DFT results

compound & symmetry & system & lab value & functional & remark & result \\
\hline
CaMgBiAs & I4/mmm, No. 139 & - & - & r2SCAN+rVV10 & - & density 5.53 g/cm3; decomposition energy (negative if stable) 133 meV/atom; cohesive energy Ec 3.23 eV atom⁻¹; D(EF) 0.15 per eV per atom \\
Be2C & Fm-3m, No. 225 & +3% biaxial strain in the (001) plane & - & PET-OMat-S (machine-learned potential) & - & strain energy 20.71 meV/atom; average in-plane stress (tensile positive) 15.06 GPa \\
BeSO4 & I-4 & - & - & PBEsol & - & lowest Γ-point phonon frequency excluding acoustic modes (imaginary reported as negative) 170.2 cm^-1; average high-frequency dielectric constant 2.416; lattice thermal conductivity at 300 K, averaged over x, y and z 14.30 W/m-K; phonon thermal conductivity κph in the plane normal to c at 300 K 15.19 W/m-K; lattice thermal conductivity κL along c at 300 K 12.50 W/m-K; average lattice thermal conductivity of the isotopically pure crystal at 300 K 14.32 W/m-K \\
Al2Zr2O5S2 & I4/mmm, No. 139 & - & - & PBE & - & G-modulus 75 GPa; elastic modulus (E) 194 GPa \\
Na3TbTl4 & Im-3m, No. 229 & - & - & r2SCAN & - & formation energy from the elements -0.27 eV atom⁻¹ \\
MnBrCl & Pmm2, No. 25 & - & - & r2SCAN+rVV10 & - & E_exf 12.0 meV/Å² \\
CsNbWO6 & Cc, No. 9 & - & - & r2SCAN & - & formation energy from the elements -2.65 eV atom⁻¹ \\
Cu2O & Pn-3m, No. 224 & at 16 GPa & - & PBEsol & - & lowest Γ-point phonon frequency excluding acoustic modes (imaginary reported as negative) 49.73 cm^-1 \\
B11 TiAg & - & -1.5% biaxial strain in the (001) plane & - & r2SCAN & doubtful & mean Fermi speed 2.690 10⁵ m/s; strain energy 3.928 meV/atom \\
rutile NiF2 & P42/mnm & - & ordered moment = 2 μB (tetragonal, for Ni, 23 K) & r2SCAN & - & maximum local magnetic moment 1.71 μ_B; net magnetization 0.00 T; energy advantage of parallel spin alignment over the best alternative arrangement -31 meV per magnetic atom \\
Gd2Os2Al & Cmmm, No. 65 & - & - & PBE & - & total magnetic moment per atom 0.00 μ_B/atom \\
sulvanite-type Cu3VTe4 & - & - & - & r2SCAN & - & formation energy from the elements -0.30 eV atom⁻¹ \\
ScAlN2 & P4/nmm, No. 129 & +0.8% biaxial strain in the (001) plane & - & PBEsol & - & volume per atom 10.0 Å³/atom \\
TaGa4 & Im-3m, No. 229 & - & - & r2SCAN & - & volume per atom 21.7 Å³/atom \\
infinite-layer SrFeO2 & P4/mmm & - & - & r2SCAN+rVV10 & or more & maximum eigenvalue of the hole effective-mass tensor 50 m_0 \\
CoSn2 & I4/mcm, No. 140 & - & volume = 18.42 Å³/atom (diffraction) & PBE & - & volume per atom 18.6 Å³/atom \\